Computed values

Calculations on triclinic magnesium hexafluoroantimonate in P1̄, #2 (temperature: 300 K) with r²SCAN+rVV10 yield a lattice thermal conductivity κL of 1.6 W m⁻¹ K⁻¹, a lattice contribution to thermal conductivity in the isotopically pure limit of 1.6 W m⁻¹ K⁻¹, a phonon thermal conductivity for a grain size of 100 nm of 1.4 W m⁻¹ K⁻¹, a lattice heat diffusivity of 0.62 mm²/s, an isochoric volumetric heat capacity of 2.60 MJ/(m³ K) and an anharmonic linewidth/frequency (heat-capacity-weighted, %) of 3.1. Calculations on Ba3Ce2O6 in C2/m with r²SCAN+U yield an electron effective mass along a direction 3° from [001] of 1.5 m_e, an effective electron mass in the b direction of 1.5 m_e and a mn* at 3° to the bc-plane normal of 7.5 m_e. With r²SCAN+U+rVV10, we obtain for CuN4H12I4 in C2/m a number of 5p electrons per iodine atom in filled states of 5.3 and an I 5p-band center vs. VBM (occupied states) of -1.36 eV. With PBEsol, we obtain for the (010) surface of Ag3O4 in P21/c (13.8 Å film) a N(E) within ~0.2 eV of EF of 0.572 states/eV per atom. Calculations on monoclinic ZrSn₂S₂Se₄ in C2/m, #12 (0.5 GPa) with r²SCAN+rVV10+SOC yield a volume per atom of 24.8 Å3/atom. Calculations on K2WBr6 in I4/m with r²SCAN+U+rVV10 yield a ΔE_hull of 0.0 meV per atom and a D_calc of 4.46 g/cc. Calculations on tetragonal Sr₅Zn₃ in P4/mmm, #123 with r2SCAN yield an a-axis resistivity at room temperature of 27 μΩ cm and a resistivity parallel to c at room temperature of 26 μΩ cm. Calculations on tetragonal Sc₂Au₂Ga in P4/mbm, #127 with r2SCAN yield a number of 3d electrons per scandium atom in filled states of 1.9, an occupied Sc 3d band center relative to the Fermi level of -2.40 eV, a number of 5d electrons per gold atom in filled states of 9.5, an occupied Au 5d band center relative to the Fermi level of -5.42 eV, a number of 4s electrons per gallium atom in filled states of 1.4 and an occupied Ga 4s band center relative to the Fermi level of -6.14 eV. Calculations on hexagonal ScIrGa in P6̄2m, #189 with r2SCAN yield a spectral width of the hyperbolic regime of 0.00 eV and an average interband contribution to Im(ε) in the 800–2500 nm range of 49. Calculations on orthorhombic K₂PtP₂ in Cmcm, #63 with r²SCAN+rVV10 yield a ΔEf of -0.63 eV per atom. With r2SCAN, we obtain for tetragonal SrSnS₂F in P4/nmm, #129 a calculated bandgap energy of 0.00 eV. Calculations on rhombohedral Ga₄B₆O₁₅ in R3, #146 with r2SCAN (remark: signs depend on the cell's orientation) yield an electronic term of the EO tensor element r33 of -0.56 pm/V, an electronic term of the EO tensor element r13 of 0.58 pm/V, an electronic term of the EO tensor element r51 of 0.54 pm/V, an electronic term of the EO tensor element r22 of -0.05 pm/V, an electronic term of the EO tensor element r11 of 0.20 pm/V and an electronic term of the EO tensor element r41 of 0.00 pm/V. With r²SCAN+rVV10 with HSE06 band edges, we obtain for P4/mmm FePt(001) on F-43m InP(100) (remark: this method failed a lab check: a barrier's change between two metals on one substrate) a ΦBn of 0.75 eV and a ΦBp of 0.63 eV. With r²SCAN shifted to the HSE06 gap, we obtain for orthorhombic Rb₃InH₆ in Cmc2₁, #36 a photon energy at which the direct absorption coefficient reaches 1 μm⁻¹ of 3.92 eV, a calculated excess of the optical onset over the energy gap of 0.14 eV, a photon energy at which the direct absorption coefficient reaches 10 μm⁻¹ of 4.30 eV, a linear absorption coefficient (direct transitions, 589 nm) of 0.00 per μm and a η_max of an ideal 0.5 μm thick solar cell (direct transitions only) of 0.1 %. Calculations on monoclinic Be₂B₂O₅ in C2, #5 with r²SCANh yield a volume per atom of 6.9 Å3/atom. With r²SCAN with HSE06 band edges, we obtain for interstitial H (Hᵢ) in monoclinic lanthanum diarsenide in Cc, #9 (at the allowed chemical potentials that minimize its formation energy) a formation energy (EF = Eg/2) of 1.21 eV. With r²SCAN+rVV10, we obtain for monoclinic Rb₂LaInBr₆ in P2₁/c, #14 a La NQCC (absolute value) of 7.00 MHz, a position of the highest-frequency peak in the lanthanum NQR spectrum of 1.34 MHz, an electric field gradient Vzz at In of 1.72 ×10²¹ V/m², a ηQ(In) of 0.68, an In NQCC (absolute value) of 32.1 MHz and a position of the highest-frequency peak in the indium NQR spectrum of 5.14 MHz. Calculations on the (20-1) surface of Ta5Se8 in C2/m (ending in half a plane of Ta over Se) with r2SCAN yield a WF of 4.13 eV. Calculations on La8As3Se4 in C2/m with r²SCAN+rVV10 yield an average La Bader charge of 1.46 e, an average As Bader charge of -1.82 e and an average Se Bader charge of -1.49 e. Calculations on monoclinic lithium magnesium orthosilicate in P2₁/c, #14 (temperature: 300 K) with r2SCAN yield a frequency at 50% cumulative lattice thermal conductivity of 82 cm-1 and a frequency at 90% cumulative lattice thermal conductivity of 182 cm-1. Calculations on tetragonal TiGeTe in P4/nmm, #129 with r²SCAN+rVV10 yield a ΔEf of -0.65 eV per atom. Calculations on NaRuCl5 in C2/c with r²SCAN+rVV10 yield a volume per atom of 22.9 Å3/atom. With r2SCAN, we obtain for tetragonal CuFeO in P4/nmm, #129 a lightness (L*) of 71, a redness (a*) of 1, a b* value of -9 and a metric chroma C*ab of 9. With r2SCAN, we obtain for orthorhombic BaSbO₂F in Cmcm, #63 a ΔE_hull of 86 meV per atom, a cohesive energy Ec of 4.79 eV per atom, a D_calc of 5.52 g/cc and a formation energy with SOC of -2.552 eV per atom. With r2SCAN, we obtain for interstitial Au diffusion in tetragonal strontium titanate in I4/mcm, #140 (tetragonal, charge state +1) an Em (3D) of 1.69 eV. With r²SCAN+D3(BJ)-ATM, we obtain for tetragonal MgGa₂SnN₄ in I4̄2m, #121 a volume per atom of 12.5 Å3/atom. With PBEsol, we obtain for orthorhombic bismuth tungstate in Pca2₁, #29 a ΔEf of -1.77 eV per atom. Experimentally, it has a formation enthalpy of -1441 kJ/mol (oxide-melt solution calorimetry). With r²SCAN+rVV10 with HSE06 band edges, we obtain for vanadium replacing Sn in monoclinic Cd₂Sn₂AsP₃ in C2, #5 a zero-phonon line (ZPL) for hole capture at q = -1 of 0.67 eV, a relaxation energy E_rel (hole capture, initial charge -1) of 0.10 eV, a photoluminescence peak energy for radiative recombination of a valence-band hole with the defect in charge state -1 of 0.56 eV and a luminescence band width at room temperature for capture of a hole by the defect with charge -1 of 0.17 eV. Calculations on Sr2Pt6GaB in R-3m with r2SCAN yield a free-carrier plasma energy without interband screening of 3.61 eV, a minimum Drude plasma frequency over polarization directions of 2.94 eV, a ħω of the lowest plasmon of 12.28 eV, a Q_LSP (−ε′/ε″) at 633 nm of 0.12, a solar-weighted absorptance of an optically thick sample of 44 % and a luminous transmittance T_lum for a 10 nm thin film of 23 %. With r2SCAN, we obtain for MgFe2Pd9 in I4/mmm a total magnetic moment per atom of 0.76 Bohr magnetons per atom. With HSE06, we obtain for a neutral Mo-on-Ag antisite defect (MoAg) (site 1 of 2) in monoclinic Mo₁₂PtAg₂Al in P2/m, #10 (supercell of 32 atoms) a N(E) within ~0.4 eV of EF of 0.529 states/eV per atom. Calculations on the N-terminated diamond(110)/Er₃Si₅ interface with r²SCAN with HSE06 band edges (remark: this method failed its lab check; 4f levels left out) yield a ΦBn of 2.40 eV and a ΦBp of 2.89 eV.